Within Hartree-Fock, the Y(Mg) defect in chalcopyrite MgSiAs2 (I-42d) (1 in 16) is found to have a largest spin moment on one atom of 0.022 μB.

Within DFT (PBEsol), LuVPO (Pmma) (-1% biaxial strain in the (100) plane) is found to have a largest spin moment on one atom of 1.646 μB, an energy relative to the unstrained cell of 2.528 meV/atom and a mean in-plane stress, positive in tension of -2.539 GPa.

The neutral V(F) defect (site 2 of 3) in CrOF3 (P41) (40-atom cell) was studied in hybrid DFT (HSE06) (remark: doubtful: two programs disagree under PBEsol), where its largest spin moment on one atom equals 1.687 μB.

Within LAK, Be6Mn8Si6O24SeS (P23) (remark: not the ground state) is found to have a largest spin moment on one atom of 4.528 μB.

CoV2O6 (C2/m) was studied in PBEsol+U+SOC, where its largest spin moment on one atom equals 2.721 μB and its largest orbital moment on one atom, in size equals 0.188 μB. Experimentally, it has an ordered moment of 4.77 μB (for Co, including a large orbital part, at 4 K, by neutron diffraction, on a powder).

A freestanding sheet of NpSe3 (P21/m) (2 layers) was studied in HSEsol, where its largest spin moment on one atom equals 3.096 μB.

KYCoCl6 (P312) was studied in DFT (LDA), where its largest spin moment on one atom equals 2.383 μB.

Sr2CrTaO6 (P4/mbm) was studied in TASK (remark: not the ground state), where its largest spin moment on one atom equals 2.924 μB and its median energy of the optical transitions equals 8.110 eV.

Within hybrid DFT (HSE06), FeNiMn2O6 (R3) (on the lattice of FeNiTi2O6) is found to have a largest spin moment on one atom of 3.694 μB.

NaCrSe2 (P-3m1) was studied in hybrid DFT (HSE06), where its largest spin moment on one atom equals 3.165 μB. Measurements on NaCrSe2 (R-3m) find an ordered moment of 2.36 μB (for Cr, powder neutron diffraction).

The Bi(Sn) defect in ScFe2SnO6 (R3) (1 in 4) was studied in HSE03, where its largest spin moment on one atom equals 4.111 μB.

Within LDA+U, HTT La2NiO4 (+1.5% uniaxial strain along [001]) (remark: not the ground state) is found to have a largest spin moment on one atom of 1.774 μB. Measurements on unstrained La2NiO4 (P42/ncm) find an ordered moment of 1.7 μB (for Ni, roughly).

Within DFT (LDA), Mn2GeSe4 (I-42m) (-2.4% uniaxial strain along [001]) is found to have a largest spin moment on one atom of 3.703 μB, a magnetocrystalline anisotropy (positive for an easy axis) of -0.121 meV/atom, a magnetocrystalline anisotropy per volume (positive for an easy axis) of -0.809 MJ/m³ and an orbital moment of the most magnetic element of 0.024 μB.

β-CoB4O7 (spins alternating (001) planes) was studied in DFT (PBEsol), where its largest spin moment on one atom equals 2.477 μB and its energy relative to the ferromagnetic start equals -2.73 meV per Co atom.

Within r²SCAN+D3(BJ), a sheet of PbMn2I6 (C2/m) (1 layer) is found to have a largest spin moment on one atom of 4.651 μB.

The Ta(Al) defect in rhombohedral perovskite LaAlO3 (1 in 8) was studied in r²SCAN+rVV10 (remark: doubtful: differences from other cells or methods may come from unequal k-meshes, smearings or other settings), where its largest spin moment on one atom equals 0.669 μB.

Ru2Co (0001) (P-3m1) (18.9 Å film) was studied in MS-B86bl, where its largest spin moment on one atom equals 1.731 μB.

Within WC, ScNiBi (F-43m) (on the lattice of YNiBi) is found to have a largest spin moment on one atom of 0.000 μB.

Cu4P2O9 (Pnma) was studied in PBEsol+U, where its largest spin moment on one atom equals 0.752 μB.

Within OFR2, Au2Co2TeO6 (C2/m) is found to have a largest spin moment on one atom of 2.589 μB.

Au2MnGeS4 (I-4) (on the lattice of Ag2MnGeS4) was studied in r²SCAN+rVV10, where its largest spin moment on one atom equals 4.291 μB.

Sc5Co4In (P4/mmm) was studied in BLYP+SOC, where its largest spin moment on one atom equals 0.550 μB and its largest orbital moment on one atom, in size equals 0.025 μB.